## I-4 InPS4(100) on Pm-3m BaSnO3(100)
r²SCAN+rVV10 results
work of interfacial separation: 0.272 J/m2
shortest film–substrate distance: 2.79 Å
potential step due to the interface dipole: -0.518 eV

## Au5Cr (space group C2/m, No. 12), ε_[001] = -2%, uniaxial
PET-OMat-S (machine-learned potential) results
strain-induced change in total energy: 1.801 meV/atom
uniaxial tensile stress (negative in compression): -1.639 GPa

## RuV2Zr2 (space group I4/mmm, No. 139)
r²SCAN results
abs(CQ) for V: 3.27 MHz
highest V NQR frequency: 0.699 MHz
EFG tensor eigenvalue Vzz for Ru: -3.07 ×10²¹ V/m²
Ru quadrupolar asymmetry parameter ηQ: 0.08
abs(CQ) for Ru: 34.1 MHz
highest Ru NQR frequency: 10.2 MHz

## InGdBa2Se5 (space group Cmc2_1, No. 36)
HSE results
computed minimum vertical gap between the valence and conduction bands: 2.01 eV
observed: band gap 2.24 eV (diffuse reflectance)